When C49 hafnium disilicide is calculated with DFT-r2SCAN, the field gradient Vzz (Hf) is 1.46 ×10²¹ V/m², the field gradient's asymmetry (Hf) is 0.54, the quadrupole coupling size (Hf) is 119 MHz and the highest NQR line (Hf) is 24.8 MHz.

When BaLa5In6 (P2/m) is calculated with DFT-r2SCAN, the absorption of a small sphere in water (400 to 700 nm) is 18 μm²/μm³ and the absorption of a small sphere in water (700 to 1350 nm) is 4.6 μm²/μm³.

We ran DFT-HSE06 on Rb₂TeCl₄ (I4/mmm) and found that its calculated least direct gap is 3.18 eV.

When Hf₃Fe₂Ag (P4/mmm) is calculated with DFT-r2SCAN, the Neel temperature is 522 K, the mean field temperature is 670 K and the Curie Weiss temperature is 594 K.

We ran DFT-r2SCAN on Ba₂AuSn (P4/mmm) and found that its bulk modulus is 32 GPa.

We ran DFT-r2SCAN on TiNb2B6 (P6/mmm) and found that its colour CIELAB (L*) is 81, its colour CIELAB (a*) is 1, its colour CIELAB (b*) is 15 and its colour CIELAB (C*) is 15.

When RhBe (Pm3̄m) is calculated with DFT-r2SCAN, the elastic constant (C11) is 406 GPa, the elastic constant (C12) is 136 GPa and the elastic constant (C44) is 100 GPa.

When In₃BN₃P (P3m1) (-1% biaxial strain parallel to (112̄0)) is calculated with DFT-PBEsol, the lowest optical phonon at the zone centre (negative if imaginary) is 55.31 cm⁻¹.

When Zr(PO4)F (C2/c) (at 300 K) is calculated with DFT-r2SCAN, the median free path (heat carriers) is 23 nm, the median speed (heat carriers) is 3.4 km/s and the median lifetime (heat carriers) is 5.9 ps.

Experiment gives KPb2 (P63/mmc) a volume of 34.44 Å³/atom (diffraction). When C14 Laves phase KPb₂ is calculated with DFT-r2SCAN, the volume is 35.2 Å³ per atom.

We ran DFT-r2SCAN on Sr₆Mn₂Fe₂O₁₃ (P4/mmm) and found that its largest atomic moment is 3.55 μB, its magnetisation is 0.00 T and its lead of parallel spins over the best other order is -129 meV per magnetic atom.

We ran r2SCAN+rVV10 on WRhP (Pnma) (spin polarisation off) and found that its formation energy is -0.44 eV per atom.

We ran GFN1-xTB (tight binding) on InGaAl3P5 (Imm2) (+1% biaxial strain in the (001) plane) and found that its energy relative to the unstrained cell is 1.316 meV/atom and its mean in-plane stress, positive in tension is 0.921 GPa.

We ran r2SCAN+rVV10 on the (010) surface of In3Al2N2P3 (Imm2) (3.8 Å film) and found that its surface energy is 0.90 J/m².

We ran r2SCAN+SOC on FrLiI₂ (P4/nmm) and found that its valence spin splitting is 0.00 meV, its valence spin splitting coefficient α is 0.00 eV Å, its conduction spin splitting is 0.00 meV and its conduction spin splitting coefficient α is 0.00 eV Å.

When D022 VPt₃ (-0.75% biaxial strain parallel to (100)) is calculated with MACE-MPA-0 (machine-learned potential), the energy relative to the unstrained cell is 1.799 meV/atom and the mean in-plane stress, positive in tension is -2.615 GPa.

When Ag₁₆Cd₇TcSi₈O₃₂ (P1) is calculated with DFT-r2SCAN, the calculated band gap is 0.38 eV.

We ran DFT-r2SCAN on Zr₂FeSi₃ (P6₃/mmc) and found that its elastic constant C33 is 371.8 GPa, its elastic constant C44 is 117.0 GPa, its Poisson's ratio (Hill average) is 0.244, its longitudinal speed of sound in a polycrystal is 7.231 km/s, its transverse speed of sound in a polycrystal is 4.208 km/s and its elastic Debye temperature is 570.0 K.

As measured, PdCrO2 (R-3m) has an ordered moment of 2.2 μB (for Cr, at 2 K, by neutron diffraction, on a single crystal). When delafossite PdCrO₂ is calculated with MS2, the spin moment of Cr is 2.30 μB.

When Sc₅Sb₃S (P6₃/mcm) is calculated with DFT-r2SCAN, the mean phonon frequency (Sc) is 186 cm-1, the mean phonon frequency (Sb) is 120 cm-1 and the mean phonon frequency (S) is 260 cm-1.

When trisodium hexafluoroaluminate (Na₃AlF₆) (P2₁/c) is calculated with r2SCAN+rVV10, the bulk modulus is 64 GPa.

When V₅B₆ (Cmmm) is calculated with DFT-r2SCAN, the magnetic moment is 0.00 μB per atom.

We ran r2SCAN+rVV10 on C9H14N4O (P-1) and found that its mean Bader charge (C) is 0.43 e, its mean Bader charge (H) is 0.09 e, its mean Bader charge (O) is -0.81 e and its mean Bader charge (N) is -1.08 e.

We ran DFT-HSE06 on Mg3Y4Ag (P4/mmm) (-1.5% biaxial strain in the (110) plane, other dimensions held) and found that its density of states within about 0.2 eV of the Fermi level is 0.686 states/eV per atom.

When cuspidine-type Gd₄Ga₂O₉ (at T = 300 K) is calculated with DFT-r2SCAN, the lattice thermal conductivity is 2.6 W/(m K), the isotopically pure lattice thermal conductivity is 2.6 W/(m K), the lattice thermal conductivity in 100 nm grains is 1.7 W/(m K), the lattice thermal diffusivity is 1.1 mm²/s, the isochoric heat capacity is 2.30 MJ/(m³ K) and the heat capacity weighted anharmonic linewidth percent of frequency is 3.3.

When CdBeF₄ (I4₁/amd) is calculated with DFT-r2SCAN, the magnetic moment is 0.00 μB per atom.

We ran DFT-HSE06 on Mo₂SeS₃ (P3m1) and found that its calculated least direct gap is 1.62 eV.

When La₅Ag (P4/mmm) is calculated with PET-OMat-S (machine-learned potential), the lowest optical phonon at the zone centre (negative if imaginary) is 40.19 cm⁻¹.

When NiAsTe (P2₁/c) is calculated with DFT-r2SCAN, the states at the Fermi level per eV per atom of its element (Ni 3d) is 0.73, the states at the Fermi level per eV per atom of its element (As 4s) is 0.087, the states at the Fermi level per eV per atom of its element (As 4p) is 0.38, the states at the Fermi level per eV per atom of its element (Te 5s) is 0.051 and the states at the Fermi level per eV per atom of its element (Te 5p) is 0.41.

We ran DFT-r2SCAN on Na₅LuW₄O₁₆ (I4₁/a) and found that its electrons per atom (filled shells, O 2p) is 4.9 and its band centre from the valence band top (filled shells, O 2p) is -1.95 eV.

We ran DFT-r2SCAN on NiMn₂Te₄ (Fd3̄m) and found that its field gradient Vzz (Ni) is 0.00 ×10²¹ V/m², its field gradient Vzz (Mn) is 0.47 ×10²¹ V/m², its field gradient's asymmetry (Mn) is 0.00, its quadrupole coupling size (Mn) is 3.72 MHz, its highest NQR line (Mn) is 1.11 MHz and its field gradient Vzz (Te) is -0.72 ×10²¹ V/m².

When holes in gamma-P3N5 (Imm2) is calculated with r2SCAN+SOC, the highest power factor over relaxation time (300 K) is 22 ×10¹⁰ W/(m K² s), the highest power factor over relaxation time (600 K) is 49 ×10¹⁰ W/(m K² s) and the highest power factor over relaxation time (900 K) is 75 ×10¹⁰ W/(m K² s).